Simulation summary

According to r2SCAN0, tremolite Ca2Mg5Si8O22(OH)2 has a unit cell dimension a of 9.801 Å, a cell length b of 17.943 Å, a c of 5.253 Å and a β of 104.70 degrees.
At the r2SCAN+rVV10 shifted to the HSE06 gap level, NaAlTeS in Cc shows a long-wavelength refractive index of 2.23, an ε∞ of 4.97, an index of refraction at 589 nm of 2.35, a Δn (long-wavelength limit) of 0.143, a birefringence at 589 nm of 0.181 and an Abbe coefficient of 14.
According to r²SCAN, orthorhombic LaNi4Ru in Cmmm, No. 65 has a V/N of 15 Å^3/atom.
At the r2SCAN+U level, triclinic NiFe2V3(PO4)6 in P1, No. 1 shows an average atomic basin volume of nickel from Bader analysis of 8.4 Å3, an average atomic basin volume of iron from Bader analysis of 10.9 Å3, an average atomic basin volume of vanadium from Bader analysis of 6.8 Å3, an average atomic basin volume of phosphorus from Bader analysis of 2.8 Å3 and an average atomic basin volume of oxygen from Bader analysis of 14.9 Å3.
At the HSE06 level, NaCo3(HAsO4)2(AsO4) in C2/c shows a theoretical direct gap Eg^dir of 3.95 eV.
According to r²SCAN, Sc4AgGaAl2 in R-3m has a Sc–Al nearest-neighbor distance of 2.90 Å, a Sc–Ga nearest-neighbor distance of 2.90 Å and a Sc–Ag nearest-neighbor distance of 2.95 Å.
According to GGA-PBEsol, trigonal In2Al4As5Sb in P3m1, No. 156 (in the In2Al4P5Sb lattice) has a theoretical energy gap of 0.4 eV.
At the r²SCAN level, rhombohedral Sr2Pd6SiB in R-3m, No. 166 shows a ħω_p (intraband, unscreened) of 3.33 eV, a lowest of the three principal unscreened plasma energies of 3.15 eV, a lowest plasmon excitation energy of 11.32 eV, an opaque-surface solar absorptance α_sol of 44 %, a luminous transmittance of a 10 nm thick film of 29 % and a width of the hyperbolic region of 0.00 eV.
At the r²SCAN level, tetragonal sodium zinc arsenate (NaZnAsO4) in I-4, No. 82 (+2% [100] uniaxial strain) shows a theoretical direct band gap of 3.876 eV.
According to r²SCAN, monoclinic Mg3MnS4 in P2/c, No. 13 (remark: without LO-TO splitting) has a top zone-centre optical mode of 335 cm^-1.
At the r2SCAN+rVV10 with HSE06 band edges level, a platinum dioxide/hafnium triselenide van der Waals heterostructure (remark: this method failed a lab check: barrier for holes) shows an Ev(bottom layer) - Ev(top layer) of 2.36 eV.
According to r2SCAN+rVV10, orthorhombic Sb(SH)S in Pnma, No. 62 has an energy above the convex hull of 0.0 meV atom⁻¹, a cohesive energy Ec of 3.10 eV per atom, a volumetric mass density of 3.84 g cm⁻³ and a formation energy per atom including spin-orbit coupling of -0.272 eV per atom.
Experimentally, NaClO2·3H2O (P-1) has a volume of 10.80 Å³/atom (diffraction). At the r2SCAN+rVV10 level, triclinic NaClO2·3H2O in P-1, No. 2 shows a V/N of 10 Å^3/atom.
At the DD-RSH-CAM level, the point defect H_i in cubic In7AlAs8 in F-43m, No. 216 shows a trap level Et − Ev (0/+) of 0.78 eV and a trap depth Ec − Et (0/+) of 0.00 eV.
According to r²SCAN, hexagonal Mg3Al4Ge2 in P-62m, No. 189 has a width of the hyperbolic region of 0.00 eV and an interband ε2 averaged over 800–2500 nm of 28.
According to r2SCAN+rVV10 with HSE06 band edges, the point defect Va_Ga in monoclinic AgCuGa2Te2Se2 in C2, No. 5 (2b site (0, 0.27, 0.5), under growth conditions most favorable to the defect) (remark: further charges may be stable) has an energy of defect formation with the Fermi level at the gap centre of 1.62 eV.